Calculated properties

Task: estimate the r²SCAN result for magnesium hafnium oxide (Mg2HfO4) (No. 12).
Answer: mean linear thermal expansion at 300 K 7.1 ppm/K, mean linear thermal expansion from 300 to 1000 K 8.8 ppm/K, fully quasi harmonic thermal expansion at 300 K 7.3 ppm/K, mean Gruneisen parameter at 300 K 1.22, thermal pressure at 300 K 2.9 MPa/K and zero point swelling 0.80 % of volume

Task: estimate the G0W0+BSE result for NaP3O8 (No. 12) (-2% [001] uniaxial strain).
Answer: binding energy of the lowest direct exciton 1.475 eV and refractive index at 589 nm with excitons 1.602

Q: What does a transistor's simulation (drift-diffusion, with an input set by hand) give for wurtzite GaAs (No. 186) (carriers: electrons, level: amset-hse06, length: 16, thickness: 5, oxide: 1, gates: 2, supply: 0.7, off: -8, mobility: 2130) (remark: with a chosen input)?
A: The on-current of the n-type transistor is 1494 μA/μm, the subthreshold swing of the n-type transistor is 67 mV per decade and the drain-induced barrier lowering of the n-type transistor is 44 mV/V.

Q: What does r2SCAN+rVV10 give for barium palladium zirconium telluride (BaPdZrTe3) (No. 11)?
A: The states at the Fermi level per eV per atom of its element (Ba 5d) is 0.059, the states at the Fermi level per eV per atom of its element (Pd 4d) is 0.17, the states at the Fermi level per eV per atom of its element (Zr 4d) is 0.19, the states at the Fermi level per eV per atom of its element (Te 5s) is 0.001 and the states at the Fermi level per eV per atom of its element (Te 5p) is 0.082.

Q: What does r²SCAN give for the Ca-Mg-Al compound CaMg9Al3 (No. 12)?
A: The mean Bader basin volume (Ca) is 17.1 Å³, the mean Bader basin volume (Mg) is 12.2 Å³ and the mean Bader basin volume (Al) is 51.8 Å³.

Task: estimate the N12 result for KNa4CuO2Se (No. 123) (-3% [001] uniaxial strain).
Answer: lowest optical phonon at the zone centre (negative if imaginary) -126.6 cm⁻¹, mean electronic relative permittivity 3.489, long-wavelength refractive index (mean over directions) 1.868 and birefringence (extraordinary less ordinary index) 0.031

Task: estimate the r2SCAN+U+rVV10 result for rubidium indium titanium bromide (Rb2InTiBr6) (No. 14).
Answer: field gradient Vzz (Rb) -1.64 ×10²¹ V/m², field gradient's asymmetry (Rb) 0.03, quadrupole coupling size (Rb) 5.30 MHz, highest NQR line (Rb) 2.65 MHz, field gradient Vzz (In) 0.86 ×10²¹ V/m² and field gradient's asymmetry (In) 0.18

Task: estimate the rVV10 result for hafnium vanadium selenide (HfVSe4) (No. 164).
Answer: net magnetic moment 0.18 μB per atom

Q: What does r2SCAN+rVV10 give for Rb3PbGe2Cl9 (No. 164)?
A: The distance to the next valence band is 2.82 eV.

Task: estimate the r²SCAN result for La3Ti2Ge4N11 (No. 32).
Answer: net magnetic moment 0.00 μB per atom

Task: estimate the r2SCAN with HSE06 band edges result for interstitial H in CdGeAsP (Cc) (in the growth that favours it most) (remark: further charges may be stable).
Answer: formation energy with Fermi level in mid gap 1.37 eV

Task: estimate the r²SCAN result for GeS (Imm2) (remark: signs depend on the cell's orientation).
Answer: second-harmonic coefficient (d33) 50.3 pm/V, second-harmonic coefficient (d32) -9.89 pm/V and second-harmonic coefficient (d31) 5.65 pm/V

Task: estimate the GGA-PBEsol result for Mg2SiO4 (No. 122) (6 GPa) (remark: without LO-TO splitting).
Answer: highest zone-center phonon frequency 958 cm⁻¹
In the lab, Mg2SiO4 (spinel, Fd-3m) at ambient pressure shows a highest zone-centre phonon of 837 cm⁻¹ (powder, micro-Raman).

Task: estimate the r²SCAN result for titanium silicide (Ti2Si3) (No. 69).
Answer: width of the hyperbolic range of photon energy 0.00 eV, chroma C* 3, lightness L* 75, redness a* 1, yellowness b* 3 and least plasma energy over polarisations 2.24 eV

Q: What does GGA-PBEsol give for VPtGe (P21/m)?
A: The formation energy is -0.45 eV per atom.

Q: What does r2SCAN+rVV10 give for a hexagonal carbon(0001)/orthorhombic AlGaN2(010) [wurtzite (10-10)] junction?
A: The shortest distance across is 3.12 Å and the interface dipole is -0.59 eV.

Q: What does PET-OMAD-S+D3(BJ) (machine-learned potential) give for α-P4S5?
A: The volume is 20.3 Å³ per atom.
In experiments on P4S5 (P21/m), the volume is 23.20 Å³/atom (diffraction).

Q: What does PBEsol+DMFT at 600 K with a fixed double counting give for calcium yttrium iron silicide (CaYFe4Si4) (No. 123) (double counting: fixed, bands: pbesol, kelvin: 600)?
A: The magnetic ions' share of the states at the poorer edge of the gap by DMFT, taken as 0 if there is no gap or a wide band sets it is 0.00 %.

Task: estimate the PET-MAD-S 1.6 (machine-learned potential) result for hafnium zirconium sulfide (HfZrS3) (No. 12) (+0.8% [100] uniaxial strain).
Answer: energy relative to the unstrained cell 0.492 meV/atom and uniaxial stress, positive in tension 0.984 GPa

Task: estimate the r²SCAN result for the Eu-Pd-In compound EuPdIn2 (No. 63).
Answer: bulk modulus 63 GPa

Task: estimate the r²SCAN result for NiAs-type CrSb.
Answer: width of the hyperbolic range of photon energy 0.00 eV, chroma C* 2, lightness L* 76, redness a* -2, yellowness b* 2 and least plasma energy over polarisations 2.92 eV

Q: What does r2SCAN with HSE06 band edges give for the Al_Si defect in ordered Ge0.5Si0.5S2 (No. 82) (remark: further charges may be stable)?
A: The zero phonon line (electron capture at charge 0) is 2.68 eV, the relaxation energy (electron capture at charge 0) is 0.40 eV, the mean phonon energy (electron capture at charge 0) is 41 meV, the lower bound on the Huang Rhys factor (electron capture at charge 0) is 9.9, the classical barrier to nonradiative capture (electron capture at charge 0) is 3.22 eV and the emission peak if radiative (electron capture at charge 0) is 2.28 eV.

Q: What does r2SCAN with HSE06 band edges give for the Y_Ca defect in calcium nickel oxide (Ca4NiO6) (No. 167) (crystallographic site 18e, x/a = 0.37, y/b = 0, z/c = 0.25) (remark: further charges may be stable)?
A: The emission width at 300 K (hole capture at charge 0) is 0.53 eV.

Q: What does r²SCAN give for triclinic Ca5(AsO4)3F apatite?
A: The elastic constant (C11) is 163 GPa, the elastic constant (C12) is 54.9 GPa, the elastic constant (C13) is 60.8 GPa, the elastic constant (C22) is 122 GPa, the elastic constant (C23) is 47.6 GPa and the elastic constant (C33) is 138 GPa.

Task: estimate the r2SCAN+rVV10 result for a (11-20) slab of zirconium niobium aluminum carbide (ZrNb3Al2C2) (No. 156) (7.8 Å thick film).
Answer: calculated band gap 0.00 eV

Q: What does r²SCAN give for lanthanum gallium silicide (La6Ga2Si) (No. 71)?
A: The states at the Fermi level is 0.91 per eV per atom.

Q: What does r²SCAN give for Ti6CN2 (P42/mnm)?
A: The percent change of axes for 1 percent of volume (a) is 0.35 and the percent change of axes for 1 percent of volume (c) is 0.31.

Task: estimate the PBEsol+DMFT result for yttrium iron carbide (Y2FeC) (No. 71) ((001) plane strained biaxially by +1%).
Answer: calculated band gap 0.00 eV

Task: estimate the r²SCAN result for Ta3Nb5 (P4/mmm).
Answer: shear modulus 41.2 GPa, Young's modulus 115 GPa, Poisson ratio 0.40, density 11.6 g/cm³, hydrostatic bulk modulus 184 GPa and universal anisotropy index 0.35

Task: estimate the r2SCAN+U result for MnGa(BO3)2 (No. 2).
Answer: shear modulus 98 GPa and Young's modulus 250 GPa

Task: estimate the r2SCAN with HSE06 band edges result for the V_Si defect in high-pressure clinoenstatite (MgSiO3).
Answer: transition level above valence band (-3/-4) 4.95 eV and transition level below conduction band (-3/-4) 1.68 eV

Task: estimate the GGA-PBEsol result for a (10-10) slab of molybdenum gallium nitride (Mo2GaN) (No. 194).
Answer: work function 4.67 eV